Simulation summary

orthorhombic Ba2Sr2SiTe2 [I2_12_12_1, orthorhombic] was studied in HSE06, where its computed min. direct gap equals 1.14 eV. rhombohedral HgAl4As4Se [R3m, rhombohedral] was studied in PET-OMat-S (machine-learned potential), where its enthalpy of formation equals -0.43 eV per atom. orthorhombic W2Ir3B5 [Imm2, orthorhombic] was studied in r2SCAN, where its plasma frequency ωp equals 4.13 eV, its square root of the mean-square Fermi velocity equals 5.14 ×10⁵ m/s, its figure of merit ρ0λ equals 15.8 ×10⁻¹⁶ Ω m², its min. plasma freq. equals 3.42 eV, its ωp,max equals 4.58 eV and its resistivity scaling figure of merit ρλ for the best axis equals 13.8 ×10⁻¹⁶ Ω m². Se on Te's site in Mg2Cd2TeSe3 [C2] (in the growth that favours it most) was studied in r²SCAN+rVV10 with HSE06 band edges (remark: Its formation energy is below zero at every Fermi level, so either the crystal takes up this defect in bulk, or a competing phase that would limit it isn't listed), where its formation energy at the VBM for charge state +2 equals 0.75 eV and its formation energy at the VBM for charge state 0 equals -0.23 eV. Within r²SCAN+rVV10, tetragonal RbBrCl [I4/mmm, tetragonal] is found to have a formation energy relative to the convex hull of 21 meV per atom, a cohesive energy (E_coh) of 2.74 eV per atom and a density ρ of 3.15 g/cc. the interface of Al0.75Ga0.25Sb with In0.5625Al0.4375Sb, pseudomorphic on InAs0.625Sb0.375(001) was studied in HSE06 with spin–orbit coupling, where its conduction band step from Al0.75Ga0.25Sb to In0.5625Al0.4375Sb equals -0.140 eV, its valence band step from In0.5625Al0.4375Sb to Al0.75Ga0.25Sb equals -0.156 eV, its computed Eg(Al0.75Ga0.25Sb) equals 1.223 eV and its computed Eg(In0.5625Al0.4375Sb) equals 0.927 eV. Within r2SCAN, Sn0.53In0.31Al0.16O1.765 glass (remark: a learned potential made the glass) is found to have a total dielectric constant (electronic + ionic) of 14.306. Within LDA (VWN), tetragonal FeCoS2 [P-4m2, tetragonal] is found to have a near-Fermi-level density of states (DOS, window half-width ≈ 0.4 eV) of 0.546 states/eV per atom. Sr2InPbP [P21/m] was studied in r²SCAN+rVV10, where its enthalpy of formation equals -0.83 eV per atom. monoclinic BaAl2Ge [C2/m, monoclinic] was studied in r2SCAN, where its atomic volume equals 25.4 Å3/atom. Within r2SCAN, delafossite CuGaO2 [R-3m, rhombohedral] (remark: without LO-TO splitting) is found to have a highest optical phonon frequency at Γ of 726 cm^-1. In experiments on it, the highest zone-centre phonon is 729 cm⁻¹ (rhombohedral delafossite, Raman spectroscopy). Within r²SCAN+rVV10, monoclinic AgS2 [C2/m, monoclinic] (at 600 K) is found to have a cubic anharmonicity of the forces at classical thermal amplitudes as a percentage of the harmonic term of 29, a four-phonon percentage of the total scattering rate of heat-carrying phonons of 31 and a coherence contribution to lattice thermal conductivity in percent of 10.